Calculated properties

According to r²SCAN+rVV10, harmonic, tetragonal Bi3O4Br (P4/mmm) has a first phonon band gap edge ratio from r2SCAN (upper/lower, 1 when there is no gap) of 1, a phonon zero-point energy computed with the r2SCAN functional of 41.4 meV atom⁻¹, a r2SCAN vibrational entropy at 298 K of 252.0 J/(mol K) and a harmonic vibrational heat capacity at 298 K calculated with r2SCAN of 176.0 J/(mol K). According to r²SCAN+rVV10, harmonic, cubic Rb2TiF6 (Fm-3m) has a first phonon band gap edge ratio from r2SCAN (upper/lower, 1 when there is no gap) of 1.14, a phonon zero-point energy computed with the r2SCAN functional of 45.4 meV atom⁻¹, a r2SCAN vibrational entropy at 298 K of 280.8 J/(mol K) and a harmonic vibrational heat capacity at 298 K calculated with r2SCAN of 192.6 J/(mol K). According to r²SCAN, harmonic, rhombohedral K2SrZnBi2 (R-3m) (element: Sr) has a first phonon band gap edge ratio from r2SCAN (upper/lower, 1 when there is no gap) of 1.72, a phonon zero-point energy computed with the r2SCAN functional of 16.2 meV atom⁻¹, a r2SCAN vibrational entropy at 298 K of 304.8 J/(mol K), an average vibrational frequency of Sr (r2SCAN) of 75 cm-1, a r²SCAN average force constant of strontium of 32 N/m and an RMS displacement of Sr along one axis at 0 K (r2SCAN) of 0.0539 Å. According to r²SCAN+rVV10, harmonic, trigonal BaRu2O6 (P-31m) (element: Ru) has a first phonon band gap edge ratio from r2SCAN (upper/lower, 1 when there is no gap) of 1.07, a phonon zero-point energy computed with the r2SCAN functional of 65.6 meV atom⁻¹, a r2SCAN vibrational entropy at 298 K of 187.2 J/(mol K), a harmonic vibrational heat capacity at 298 K calculated with r2SCAN of 171.0 J/(mol K), an average vibrational frequency of Ru (r2SCAN) of 254 cm-1 and an RMS displacement of Ru along one axis at 298 K (r2SCAN) of 0.072 Å. According to r²SCAN, harmonic, TiO2-II (Pbcn) has a first phonon band gap edge ratio from r2SCAN (upper/lower, 1 when there is no gap) of 1.01, a phonon zero-point energy computed with the r2SCAN functional of 73.0 meV atom⁻¹ and a r2SCAN vibrational entropy at 298 K of 47.1 J/(mol K). In the lab, it shows a standard entropy of 46.5 J/(mol K) (polycrystal, 298.15 K, relaxation calorimetry). At the r²SCAN, harmonic level, half-Heusler TiIrSb (F-43m) (element: Sb) shows a first phonon band gap edge ratio from r2SCAN (upper/lower, 1 when there is no gap) of 1.11, a phonon zero-point energy computed with the r2SCAN functional of 33.7 meV atom⁻¹, a r2SCAN vibrational entropy at 298 K of 93.9 J/(mol K), an average vibrational frequency of Sb (r2SCAN) of 166 cm-1, a r²SCAN average force constant of antimony of 217 N/m and an RMS displacement of Sb along one axis at 0 K (r2SCAN) of 0.0312 Å. According to r²SCAN+rVV10, harmonic, arsenolite (As4O6) has a first phonon band gap edge ratio from r2SCAN (upper/lower, 1 when there is no gap) of 1.69, a phonon zero-point energy computed with the r2SCAN functional of 66.8 meV atom⁻¹ and a r2SCAN vibrational entropy at 298 K of 212 J/(mol K). Measurements on it find a standard entropy of 25.6 cal/(mol K) for As2O3 (arsenolite, 298.15 K). According to r²SCAN, harmonic, SrSi2 (P-3m1) has a first phonon band gap edge ratio from r2SCAN (upper/lower, 1 when there is no gap) of 1.22, a phonon zero-point energy computed with the r2SCAN functional of 40.4 meV atom⁻¹ and a r2SCAN vibrational entropy at 298 K of 86.7 J/(mol K).